Simulation summary

ZnInSn2 (P4/mmm) by r²SCAN -> real relative permittivity (n² − k²) at 633 nm -44, imaginary part of the dielectric function at 633 nm 23
Pu<sub>5</sub>Si<sub>3</sub> (I4/mcm, no. 140) by r²SCAN -> imaginary part of the dielectric constant due to interband transitions at 3 eV 15, imaginary part of the dielectric constant due to interband transitions at 5 eV 8.3
CO<sub>2</sub> (Pa-3, no. 205), under an applied pressure of 4 GPa by r²SCAN+D3(BJ) -> average volume per atom 11.4 Å^3/atom [expt.: CO2 (Pa-3) at ambient pressure: volume 14.82 Å³/atom (150 K, diffraction)]
InAl<sub>2</sub>PSb<sub>2</sub> (Imm2, no. 44) by PET-OMat-S (machine-learned potential) -> average volume per atom 28.6 Å^3/atom
Sr<sub>3</sub>Au<sub>2</sub>Bi<sub>2</sub> (C2/m, no. 12) by r²SCAN+rVV10 -> N(E<sub>F</sub>) with SOC 0.40 per eV per atom
Sr<sub>4</sub>AlRuO<sub>8</sub> (101) (Cmmm, no. 65), Sr<sub>4</sub>AlRuO<sub>8</sub> termination above Sr<sub>4</sub>AlRuO<sub>8</sub> by r²SCAN -> vertical relaxation of surface strontium (negative towards the centre of the slab) -0.12 Å, vertical relaxation of surface aluminum (negative towards the centre of the slab) -0.14 Å, vertical relaxation of surface ruthenium (negative towards the centre of the slab) -0.09 Å
LaRu2Ge2B (P4/mmm) by r²SCAN -> unscreened Drude ħω_p 4.05 eV, minimum principal-axis bare plasma energy ħω_p,min 3.57 eV, first (lowest) plasmon energy 15.56 eV, fraction of incident sunlight absorbed by an opaque specimen 50 %, visible light transmission (VLT) through a 10 nm film 35 %, width of the hyperbolic region 0.00 eV
CrTa3(PO4)6 (R3) by r²SCAN+U shifted to the HSE06 gap -> E<sub>onset</sub> (direct absorption, α = 1/μm) 4.82 eV, calculated absorption edge offset above E<sub>g</sub> 0.05 eV, E<sub>onset</sub> (direct absorption, α = 10/μm) 5.78 eV, α at 589 nm (direct transitions only) 0.00 per μm, ideal solar conversion efficiency of a 0.5 micron thick PV cell without phonon-assisted absorption 0.0 %
BaAg<sub>2</sub>Se<sub>2</sub> (P-3m1, no. 164) by vdW-DF2 -> lowest zone-center optical phonon frequency (negative if imaginary) 33.85 1/cm
Hg2TiSe2S2 (Fmm2) by PBEsol -> average volume per atom 26.2 Å^3/atom
HfNbC2 (R-3m), (10-14) surface, ending in HfNbC2 over HfNbC2 by r²SCAN -> mean in-plane tensile surface stress 3.6 N/m
Cr<sub>3</sub>Ir (Pm-3n, no. 223) by optB86b-vdW -> Cr spin moment 0.86 μB
Ca2NBr (R-3m), at 600 K by r²SCAN -> phonon thermal conductivity in the a direction inside one 100 nm grain 2.7 W/mK, lattice thermal conductivity along the b axis within a single 100 nm grain 2.7 W/mK, lattice contribution to the thermal conductivity along c within one grain of size 100 nm 1.3 W/mK
Fm-3m Au(111) on R-3m RbLaSe2(10-14), fit 2 by r²SCAN+rVV10 (remark: this method failed a lab check: work of separation) -> work of separation 0.831 J/m²
half-Heusler LiAlGe by r²SCAN -> ε<sub>s</sub> 16.9
CsTlI2Br6 (P-1) by r²SCAN+rVV10 -> closest Tl–Br contact distance 2.57 Å, closest I–Br contact distance 2.70 Å, closest Cs–Br contact distance 3.64 Å
amorphous Co73Ta12Si9P6 by r²SCAN (remark: a learned potential made the glass) -> density 9.825 g/cc, average coordination number 12.295, average bond length 2.548 Å, formation energy per atom -0.089 eV/atom
AlB<sub>2</sub>N<sub>2</sub>As (P3m1, no. 156) by rSCAN -> average volume per atom 10.0 Å^3/atom
C5H4BrNO (Pna21) by r²SCAN+rVV10 -> number of electrons in occupied 2p states per C atom 2.7, DOS-weighted average of E − E<sub>VBM</sub> over occupied C 2p states -5.06 eV, number of electrons in occupied 1s states per H atom 0.6, DOS-weighted average of E − E<sub>VBM</sub> over occupied H 1s states -6.23 eV, number of electrons in occupied 2p states per O atom 4.7, DOS-weighted average of E − E<sub>VBM</sub> over occupied O 2p states -4.51 eV
Ba<sub>3</sub>AlSb<sub>3</sub> (Cmce, no. 64) by r²SCAN+rVV10 -> r2SCAN-BTE κ<sub>l</sub> ∥ a at 300 K 1.04 W/mK, κ<sub>ph</sub>(300 K) parallel to b from the Peierls–Boltzmann equation at the r²SCAN level 1.25 W/mK, lattice thermal conductivity along the c axis at 300 K (BTE, r2SCAN) 1.24 W/mK, thermal-conductivity-weighted median phonon mean free path at 300 K from r2SCAN BTE calculations 24.1 nm, direction-averaged phonon thermal conductivity of the isotopically pure crystal at 300 K from the Boltzmann transport equation with r2SCAN 1.18 W/mK, proportion of heat-carrying phonon scattering due to four-phonon interactions in an r2SCAN BTE calculation at 300 K 6.7 %
AsNO (P3<sub>2</sub>, no. 145) by DD-RSH-CAM -> calculated min. direct gap 5.174 eV
Nb<sub>4</sub>GeC<sub>2</sub> (Cmcm, no. 63) by r²SCAN -> closest Nb–C contact distance 2.16 Å, closest Nb–Ge contact distance 2.57 Å
Sr<sub>3</sub>GeN<sub>3</sub> (R-3, no. 148) by r²SCAN -> elastic constant C<sub>11</sub> 134 GPa, elastic constant C<sub>12</sub> 44.0 GPa, elastic constant C<sub>13</sub> 42.8 GPa, elastic constant C<sub>33</sub> 106 GPa, elastic constant C<sub>44</sub> 44.1 GPa, elastic constant C<sub>14</sub> -5.9 GPa
Al<sub>2</sub>PN (Cm, no. 8) by PBEsol -> B<sub>0</sub> 130 GPa